Simulation summary

[PBEsol] β-AgI (space group P63mc): c33 = 48.1 GPa, c44 = 5.5 GPa, c66 = 6.2 GPa [lab value: C33 35.4 GPa (β, single crystal, 298 K, constant electric field), C44 3.7 GPa (wurtzite, 298 K), C66 3.99 GPa (wurtzite, 298 K)]
[PET-MAD-S 1.6 (machine-learned potential)] Th7Te12 (space group P-6), neutral Te vacancy (site 3 of 4), 38-atom cell, Te-rich: formation energy = 3.75 eV
[r2SCAN with spin–orbit coupling] Sc2CoGaC (space group P4/mmm): orbital contribution to the Sc magnetic moment with spins oriented along the c axis = 0.002 μB, orbital contribution to the Co magnetic moment with spins oriented along the c axis = 0.072 μB, orbital contribution to the C magnetic moment with spins oriented along the c axis = -0.002 μB, local orbital moment on Sc for spin quantisation along the a axis = -0.001 μB, local orbital moment on Co for spin quantisation along the a axis = 0.050 μB, local orbital moment on C for spin quantisation along the a axis = 0.003 μB
[HSE06] HfO2, Ag migration by the interstitial mechanism, monoclinic, charge +2, unpaired electrons: 1 (remark: this method missed its lab check): migration barrier in the (1 0 0) plane = 2.85 eV
[r2SCAN with spin–orbit coupling] BiOS (space group I4/mmm), holes (remark: The undoped crystal's own electrons and holes change the coefficient by 10 μV/K or more up to 10¹⁹ per cm³ at 600 K and up to 10²⁰ at 900 K, and the second set's often at heavier doping and lower temperature too. Those values hang on the gap, and on giving electrons and holes the same relaxation time. r2SCAN usually makes a gap too narrow. HSE06 gives these bands a gap of 0.92 eV): S at carrier concentration 1e+18 cm⁻³ and T = 900 K = 0 μV K⁻¹, S at carrier concentration 1e+19 cm⁻³ and T = 900 K = 183 μV K⁻¹, S at carrier concentration 1e+20 cm⁻³ and T = 900 K = 362 μV K⁻¹, S at carrier concentration 1e+21 cm⁻³ and T = 900 K = 180 μV K⁻¹
[HSE06] Fe3V(PO4)4 (space group Pm): calculated energy gap = 2.38 eV
[r2SCAN] Hf5BN4 (space group I4/m): volume = 12.0 Å^3/atom
[r2SCAN] KCu2VSe4 (space group Ama2): elastic stiffness C44 = 10.0 GPa, elastic stiffness C55 = 7.3 GPa, elastic stiffness C66 = 6.3 GPa
[r2SCAN] Ba2Pd3AgGa4 (space group P-4m2): volume = 21.7 Å^3/atom
[PBEsol] CaInAlGe2 (space group P3m1): ρλ along the c-axis = 86.26 10⁻¹⁶ Ω m², polycrystalline Poisson's ratio ν (Hill average) = 0.257, speed of sound (longitudinal, polycrystalline) = 4.521 km/s, polycrystalline shear wave velocity = 2.584 km/s, θD from the mean sound velocity = 301.4 K
[r2SCAN] IrSn2 (space group Cmce): ΔHf = -0.27 eV atom⁻¹
[r2SCAN with spin–orbit coupling] Bi2ZnF12 (space group P-1): spin splitting of the valence band = 0.00 meV, valence-band spin-splitting coefficient α = 0.00 eV Å, conduction band spin-splitting energy = 0.00 meV, conduction-band spin-splitting coefficient α = 0.00 eV Å
[r2SCAN] MgCdZn3S5 (space group R3m), +1% uniaxial strain along [1-100]: calculated lowest direct band-gap energy E_dir = 2.179 eV
[r2SCAN] Ti6FeZn (space group I4/mmm): magnetic ordering (Curie) temperature = 394 K, mean-field ordering temperature = 481 K, Weiss constant θ = 481 K, bandwidth of the spin-wave dispersion = 200 meV
[r2SCAN+rVV10 shifted to the HSE06 gap] RbLiNpTe3 (space group Cmcm): refractive index n along [100] at λ = 589 nm = 3.08, refractive index for 589 nm light polarised parallel to the b-axis = 2.61, RI at 589 nm (along c) = 2.92
[DD-RSH-CAM] ordered CdTe0.25Se0.75 (space group P-43m), selenium monovacancy (remark: further charges may be stable): (+2/0) CTL above the VBM = 1.33 eV, (+2/0) CTL below the CBM = 0.51 eV
[r2SCAN+rVV10] SnN2F4 (space group P-1): mean Bader charge on tin atoms = 2.81 e, mean Bader charge on nitrogen atoms = 0.00 e, mean Bader charge on fluorine atoms = -0.70 e
[r2SCAN] V4Si2CN (space group P-3m1): resistivity–mean free path product along the worst axis = 23.7 ×10⁻¹⁶ Ω m²
[r2SCAN] Mg2CdP2 (space group P3m1): electron effective mass m* = 0.27 m_e
[r2SCAN+rVV10] HfSe3 (space group P21/m), at 300 K: phonon thermal conductivity = 4.5 W m⁻¹ K⁻¹, isotopically pure lattice thermal conductivity = 4.6 W m⁻¹ K⁻¹, lattice thermal conductivity including grain-boundary scattering (100 nm grains) = 3.0 W m⁻¹ K⁻¹, lattice thermal diffusivity αL = 2.7 mm²/s, CV per unit volume = 1.67 MJ/(m³ K), heat-capacity-weighted phonon–phonon linewidth in per cent of frequency = 2.2
[HSE06 with spin–orbit coupling] YAgSe2 (space group P-421m), conduction-band electrons: S at carrier concentration 1e+18 cm⁻³ and T = 300 K = -375 μV K⁻¹, S at carrier concentration 1e+19 cm⁻³ and T = 300 K = -188 μV K⁻¹, S at carrier concentration 1e+20 cm⁻³ and T = 300 K = -64 μV K⁻¹, S at carrier concentration 1e+21 cm⁻³ and T = 300 K = -48 μV K⁻¹
[r2SCAN] HoScS3 (space group Pnma): Ho RMS displacement per axis at 298 K = 0.101 Å, Sc RMS displacement per axis at 298 K = 0.087 Å, S RMS displacement per axis at 298 K = 0.096 Å
[HSE06] NiS (space group P63/m): calculated energy gap = 0.00 eV [lab value: NiS (hexagonal NiAs-type, low-temperature phase, P63/mmc): band gap 0.15 eV (single crystal, optical reflectivity)]
[r2SCAN] MgAgBi (space group P4/nmm), (001) surface, 13.7 Å film: near-Fermi-level density of states (DOS, window half-width ≈ 0.2 eV) = 0.173 states/eV per atom
[r2SCAN+U] KBaNpO4 (space group I4mm): calculated energy gap = 1.94 eV
[r2SCAN+rVV10] silver(001)/hafnium silicate (100): interface spacing = 2.11 Å
[r2SCAN+rVV10] amorphous In39Sn39Zn22 oxide (remark: a learned potential made the glass): mass per unit volume = 6.58 g/cm³
[r2SCAN] LaCuMgS3 (space group P21/m): mean on-site force constant Φii of La = 121 N/m, mean on-site force constant Φii of Cu = 69 N/m, mean on-site force constant Φii of Mg = 69 N/m, mean on-site force constant Φii of S = 104 N/m
[r2SCAN] C15 LaPt2: density of states at the Fermi level = 0.30 per eV per atom
[r2SCAN] MgZr3PdPt2Al2 (space group Amm2): N(EF) including spin-orbit coupling = 0.53 per eV per atom
[PBEsol] Zr4Rh4AsP3 (space group P-43m): static relative permittivity = 22.1
[r2SCAN+rVV10] Ccce AuSn4(010) on F-43m BP(100): shortest interatomic distance across the interface = 2.26 Å, interface dipole = -1.30 eV